| Element | Ionization energy (eV) |
|---|---|
| holmium | 6.02 |
| palladium | 8.34 |
| lead | 7.42 |
| aluminum | 5.99 |
| zinc | 9.39 |
| scandium | 6.56 |